Calculations on orthorhombic Ag2HgSe4Si in Pmn2_1 with r2SCAN meta-GGA yield a heat of formation of -0.33 eV/atom.
With RPBE, we obtain for Ti2Ag in I4/mmm a heat of formation of -0.06 eV/atom. Measurements on Ti2Ag (I4/mmm) find a formation enthalpy of -6.901 kJ/mol (powder, direct synthesis calorimetry).
Calculations on orthorhombic Al2Ni10Y5 in Imm2 with r2SCAN meta-GGA yield a heat of formation of -0.42 eV/atom.
With GGA-PBEsol, we obtain for tetragonal AuNiRhTa in I-4m2 a heat of formation of -0.34 eV/atom.
With r2SCAN meta-GGA, we obtain for rhombohedral As6BaBe8 in R-3 a heat of formation of -0.31 eV/atom.
With GGA-PBEsol, we obtain for Hf4CoNi3Ge4 in I-42m a heat of formation of -0.74 eV/atom.
With r2SCAN+rVV10, we obtain for TlGeTe in R-3m a heat of formation of -0.01 eV/atom.
With LAK, we obtain for Sc3Ir2Zn in P4/mmm a heat of formation of -0.95 eV/atom.